{"compound": "Zr3Sc2Ge4", "space_group": "P21/c", "method": "DFT-r2SCAN", "elastic stiffness constant C44 [GPa]": 60.8, "elastic stiffness constant C55 [GPa]": 43.0, "elastic stiffness constant C66 [GPa]": 82.5, "elastic stiffness constant C15 [GPa]": 22.7, "elastic stiffness constant C25 [GPa]": -2.5, "elastic stiffness constant C35 [GPa]": -8.7}
{"compound": "Li2MgSi", "space_group": "P-43m", "method": "DFT-r2SCAN", "band center of the strongest IR absorption [cm⁻¹]": 225, "intensity of the strongest IR band [km/mol]": 2200, "infrared intensity sum [km/mol]": 2408, "frequency of the highest polar LO mode [cm⁻¹]": 425}
{"compound": "copper diphosphide", "space_group": "C2/c", "method": "DFT-HSE06", "calculated band gap Eg [eV]": 0.00, "experimental value": "CuP2 (P21/c): band gap = 1.55 eV (optical absorption edge at room temperature)"}
{"compound": "two-layer pseudowollastonite (CaSiO3)", "space_group": "C2/c", "system": "(110) surface, ending in half a plane of CaO2 over O, CaSiO, O, O, CaSi and 2 O", "method": "DFT-r2SCAN", "perpendicular relaxation of the outermost oxygen atoms away from the slab's central plane [Å]": -0.04, "perpendicular relaxation of the outermost calcium atoms away from the slab's central plane [Å]": -0.22}
{"compound": "C7H6Cl2N4", "space_group": "P21/c", "system": "O on Cl's site, site 4e at 0.39 0.1 0.78, in equilibrium with the phases into which the crystal would decompose", "method": "r2SCAN+rVV10 with HSE06 band edges", "formation energy in the 0 charge state with the Fermi level at the valence band maximum [eV]": 1.80, "formation energy in the -1 charge state with the Fermi level at the valence band maximum [eV]": 3.76}
{"compound": "CGe2Si5", "space_group": "I-42m", "system": "shear strain of +0.75% between the [110] and [001] directions", "method": "DFT-r2SCAN", "lowest Γ-point phonon frequency excluding acoustic modes (imaginary reported as negative) [cm⁻¹]": 158.0}
{"compound": "argyrodite Ag8GeS6", "system": "Cl substitutional on S, lattice site 4a (0.12 0.27 -0.01), growth environment most favourable for its incorporation", "method": "r2SCAN with HSE06 band edges", "formation energy in the +1 charge state with the Fermi level at the valence band maximum [eV]": -0.43, "formation energy in the 0 charge state with the Fermi level at the valence band maximum [eV]": 1.09, "formation energy in the -1 charge state with the Fermi level at the valence band maximum [eV]": 3.20}
{"compound": "ordered Ga0.5Al0.5Sb", "space_group": "I-42d", "method": "r2SCAN+rVV10", "phonon free energy at 50 K [meV/atom]": 31, "phonon free energy at 100 K [meV/atom]": 27, "phonon free energy at 200 K [meV/atom]": 6, "phonon free energy at 298 K [meV/atom]": -25, "phonon free energy at 600 K [meV/atom]": -164, "phonon free energy at 1000 K [meV/atom]": -407}
{"compound": "Hf4Se5S3", "space_group": "Pm", "system": "Pm order with 46% unlike pairs", "method": "optB86b-vdW", "remark": "doubtful: it includes the strain energy of another functional's geometry", "ΔHf [eV per atom]": -1.49}
{"compound": "CuTi2Ge2", "space_group": "C2/m", "method": "DFT-r2SCAN", "average volume per atom [Å³ per atom]": 15.1}
{"compound": "ZnIn2Te4", "space_group": "P-42m", "method": "r2SCAN and r2SCAN+rVV10", "remark": "signs depend on the cell's orientation", "41 component of the linear electro-optic tensor r [pm/V]": -6.10, "63 component of the linear electro-optic tensor r [pm/V]": -4.92}
{"compound": "cadmium diarsenide", "space_group": "I4122", "method": "r2SCAN + spin-orbit coupling", "remark": "The undoped crystal's own electrons and holes change the coefficient by 10 μV/K or more up to 10¹⁸ per cm³ at 600 K and up to 10¹⁹ at 900 K, and the second set's often at heavier doping and lower temperature too. Those values, of which some even have their sign reversed, hang on the gap, and on giving electrons and holes the same relaxation time. r2SCAN usually makes a gap too narrow. HSE06 gives these bands a gap of 0.93 eV", "300 K intrinsic carrier concentration [cm^-3]": 3.2e+13, "600 K intrinsic carrier concentration [cm^-3]": 6.4e+16, "900 K intrinsic carrier concentration [cm^-3]": 1.1e+18}
{"compound": "Ir3MnY2", "space_group": "R-3m", "method": "r2SCAN + spin-orbit coupling", "spin part of the magnetisation [T]": 0.34}
{"compound": "AuLa2Si3", "space_group": "P-6m2", "method": "DFT-PBEsol", "lowest Γ-point phonon frequency excluding acoustic modes (imaginary reported as negative) [cm⁻¹]": 83.84, "phonon-limited in-plane resistivity ρab at room temperature [μΩ-cm]": 35.69, "c-axis ρe-ph at room temperature [μΩ-cm]": 193.9, "electronic mean free path at room temperature [nm]": 3.754}
{"compound": "PdCoB2", "space_group": "Pmc21", "method": "AM05", "remark": "doubtful: it includes the strain energy of another functional's geometry", "ΔHf [eV per atom]": -0.20}
{"compound": "Co2Fe3Si5", "space_group": "P212121", "method": "DFT-r2SCAN", "crystal density [g/cm³]": 6.58, "energy above the lowest-energy combination of other phases [meV/atom]": 3, "E_coh [eV per atom]": 5.05, "electronic DOS g(EF) [per eV per atom]": 0.21}